Formula & Symmetry & Case & experiment & Method & Remark & Result \\
\hline
TiW2Ga & P4/mmm & - & - & r²SCAN & - & resistivity times mean free path, ρλ (in the basal plane) 10.83 10⁻¹⁶ Ω m²; resistivity times mean free path, ρλ (along c) 12.60 10⁻¹⁶ Ω m² \\
4H-SiC & - & fluorine-fluorine pair (F$_{\mathrm{C}}$–F$_{\mathrm{i}}$) & - & HSE06 & shallow levels aren't counted & highest stable charge 2 e; lowest stable charge 0 e \\
hcp Au & P63/mmc & - & Au (fcc, Fm-3m): Debye temperature = 165 K (0 K, calorimetric) & PBEsol & - & elastic Debye temperature 164.8 K \\
Sr$_6$BiSb$_2$I$_3$ & C2/m, No. 12 & - & - & r²SCAN+rVV10 & - & nearest neighbours (Sr–Sb) 3.25 Å; nearest neighbours (Sr–Bi) 3.28 Å; nearest neighbours (Sr–I) 3.56 Å \\
GeAs & P-3m1, No. 164 & - & - & r²SCAN & - & bulk modulus 51 GPa \\
Hf$_2$Ni$_2$Ga & P4/mbm, No. 127 & - & - & r²SCAN & - & mean Bader charge (Hf) 1.56 e; mean Bader charge (Ni) -1.29 e; mean Bader charge (Ga) -0.54 e \\
Pt$_3$As$_2$ & C2/c, No. 15 & - & - & r²SCAN & - & permittivity at 633 nm (ε1) -4.5; permittivity at 633 nm (ε2) 22 \\
C$_6$H$_6$BIO$_2$ & P-1, No. 2 & at 1 gigapascals & C6H6BIO2 (P-1): a = 4.913, b = 7.259, c = 11.19 Å (single crystal, 193 K, single-crystal X-ray diffraction, on the paper's own axes) & HSE06+D3 & - & lattice constant a 4.779 Å; lattice constant b 7.016 Å; lattice constant c 10.71 Å; density 2.312 g/cm³; mean distance to the nearest neighbour 1.177 Å; shortest distance from B to its first shell of neighbours 1.362 Å \\
KSrHfNbO$_6$ & F-43m, No. 216 & - & - & PBEsol & - & calculated band gap 2.50 eV \\
BaAlTaO5 & C2/c & holes & - & HSE06 + SOC & - & Seebeck coefficient at 600 K (doping 1e+18 per cm³) 779 μV/K; Seebeck coefficient at 600 K (doping 1e+19 per cm³) 581 μV/K; Seebeck coefficient at 600 K (doping 1e+20 per cm³) 383 μV/K; Seebeck coefficient at 600 K (doping 1e+21 per cm³) 189 μV/K \\
NbRuB & Pmma & - & - & r²SCAN & - & nearest neighbours (B–B) 1.91 Å; nearest neighbours (Ru–B) 2.22 Å; nearest neighbours (Nb–B) 2.37 Å \\
Cr5Rh & Cmmm & - & - & r²SCAN & - & permittivity at 633 nm (ε1) 2.7; permittivity at 633 nm (ε2) 24 \\
Cu$_3$SbSe$_4$ & P-43m, No. 215 & tin replacing antimony, sublattice concentration 1/4 & - & PBEsol & - & density of states within about 0.4 eV of the Fermi level 0.451 states/eV per atom \\
MgFeRhO$_4$ & P4$_1$22, No. 91 & 600 K & - & r²SCAN+U & - & lattice thermal conductivity (a) 10 W/(m K); lattice thermal conductivity (b) 10 W/(m K); lattice thermal conductivity (c) 11 W/(m K) \\
B1 ScSe & - & - & a = 5.437 Å (diffraction) & r²SCAN & - & density 5.053 g/cm³; mean distance to the nearest neighbour 2.731 Å; lattice constant a 5.461 Å; shortest distance from Sc to another atom 2.731 Å \\
Y$_2$MnF$_8$ & C2/m, No. 12 & 300 K & - & r²SCAN+U & - & cubic forces at classical thermal displacements percent of harmonic 16; four phonon percent of heat carrying phonons scattering 12; tunnelling percent of conductivity 23 \\
chalcopyrite ZnSiSb$_2$ & - & zinc vacancy & - & r²SCAN+rVV10 with HSE06 band edges & - & transition level above valence band (0/-1) 0.01 eV; transition level below conduction band (0/-1) 1.16 eV; transition level above valence band (-1/-2) 0.06 eV; transition level below conduction band (-1/-2) 1.12 eV \\
tetragonal Ga$_2$AsP(112) [zincblende (110)] with a tetragonal ZnSnP$_2$(110) overlayer, fit 3 & - & - & - & r²SCAN+rVV10 with HSE06 band edges & not checked against measurements & valence offset (film less substrate) -0.18 eV; conduction offset (film less substrate) -0.22 eV \\
Sc$_4$Rh$_7$Si$_6$ & Im-3m, No. 229 & - & - & r²SCAN & - & plasma frequency 2.82 eV; rms Fermi velocity 3.09 ×10⁵ m/s; resistivity times mean free path 20.4 ×10⁻¹⁶ Ω m² \\
Cs$_2$PtPa$_3$O$_{12}$ & R-3m, No. 166 & - & - & r²SCAN & - & energy above hull 111 meV/atom; cohesive energy 5.93 eV/atom; density 6.42 g/cm³; formation energy with spin-orbit coupling -2.611 eV/atom \\
Ir$_{12}$Co$_2$Ni & I4/m, No. 87 & +1.6% (001) biaxial strain & - & r²SCAN & doubtful & volume 13.9 Å³/atom \\
RbTmTe4 & P4/nbm & - & - & r²SCAN+rVV10 & - & nearest neighbours (Te–Te) 2.80 Å; nearest neighbours (Tm–Te) 3.16 Å; nearest neighbours (Rb–Te) 3.73 Å \\
GdSiO & C2/m, No. 12 & - & - & PBEsol & - & hole mass (harmonic mean over directions) 0.945 m_e; shear modulus (Hill average) 65.65 GPa; Young's modulus (Hill average) 163.6 GPa; largest spin moment on one atom 6.800 μB; Poisson's ratio (Hill average) 0.246; longitudinal speed of sound in a polycrystal 5.506 km/s \\
Rb$_2$Th$_2$S$_5$ & Cmce, No. 64 & - & - & r²SCAN+rVV10 & - & rms displacement along one axis at 0 K (Rb) 0.052 Å; rms displacement along one axis at 0 K (Th) 0.032 Å; rms displacement along one axis at 0 K (S) 0.054 Å \\